We ran r²SCAN on LuNaO2 [No. 166] and found that its effective mass of conduction electrons within the a–b plane is 0.39 m_0 and its effective mass of electrons along the crystallographic c axis is 0.43 m_0. When Pnma NaMgF3(101) on Pm-3m KMgF3(100) is calculated with r2SCAN+rVV10, the W_sep is 1.37 J m-2, the shortest film–substrate distance is 1.99 Å and the dipole potential step across the interface is 1.59 eV. We ran r²SCAN on Y5Ni2Pd [I4/mcm] and found that its electric field gradient V_zz at Ni is -4.17 ×10²¹ V/m², its η_Q(Ni) is 0.10, its absolute value of the nuclear quadrupole coupling constant of nickel is 16.3 MHz, its max. NQR freq. (Ni) is 8.18 MHz, its electric field gradient V_zz at Pd is -3.22 ×10²¹ V/m² and its η_Q(Pd) is 0.00. We ran MS-B86bl on Sn2NbS2Se4 [No. 156] and found that its DOS within ~0.2 eV of E_F is 0.320 states/eV per atom. We ran r²SCAN on Mo2V2O11 [No. 166] and found that its shear modulus is 29 GPa and its E is 76 GPa. We ran r2SCAN shifted to the HSE06 gap with spin–orbit coupling on sillenite-type Bi12SiO20 and found that its long-wavelength refractive index is 2.37, its optical dielectric constant is 5.60, its optical constant n at 589 nm is 2.48, its reciprocal dispersive power is 15, its photon energy at which the direct absorption coefficient reaches 1 μm⁻¹ is 3.47 eV and its calculated onset–gap separation (E_onset − E_gap) is 0.22 eV. In experiments on it, the refractive index is 2.53 (at 633 nm) and the electronic permittivity is 5.7 (long-wavelength limit of the refractive index squared). When CoLa3C4 [No. 12] is calculated with r²SCAN, the ratio of absorption cross-section to particle volume for a small sphere suspended in water at wavelengths of 400 to 700 nm is 22 μm²/μm³ and the ratio of absorption cross-section to particle volume for a small sphere suspended in water at wavelengths of 700 to 1350 nm is 6.4 μm²/μm³. When Al5Co2 [No. 194] is calculated with r²SCAN, the orientation-averaged linear expansion coefficient α(300 K) is 9.5 ppm/°C, the linear thermal expansivity α averaged over the range 300–1000 K is 10.6 ppm/°C, the coefficient of thermal expansion at 300 K in the full quasiharmonic approximation is 9.9 ppm/°C, the mode-averaged Grüneisen parameter ⟨γ⟩ at T = 300 K is 1.45, the thermal pressure coefficient at 300 K is 3.9 MPa/K and the zero-point volume expansion is 0.63 % of volume. When Sb7Te79S14 glass is calculated with r2SCAN+rVV10 (remark: a learned potential made the glass; this method failed its lab check; its conductivities tend to be low), the thermal conductivity (Allen-Feldman, 600 K) is 0.148 W/m·K. We ran WC on Mn2Ca2O2SSe [No. 1] and found that its maximum atom-resolved spin moment is 4.310 Bohr magnetons. When EuCu [P63/mmc] is calculated with SevenNet-l3i5 (machine-learned potential), the Hill-averaged shear modulus G_H is 7.48 GPa, the Young's modulus (Voigt–Reuss–Hill average) is 20.23 GPa, the elastic stiffness constant C11 is 59.84 GPa, the elastic stiffness constant C12 is 38.49 GPa, the elastic stiffness constant C13 is 12.91 GPa and the elastic stiffness constant C33 is 16.37 GPa. When ZnCdMg2S4 [No. 121] is calculated with r²SCAN, the ΔE_hull is 22 meV/atom, the cohesive energy per atom is 3.49 eV atom⁻¹ and the calculated density is 3.28 g/cm³.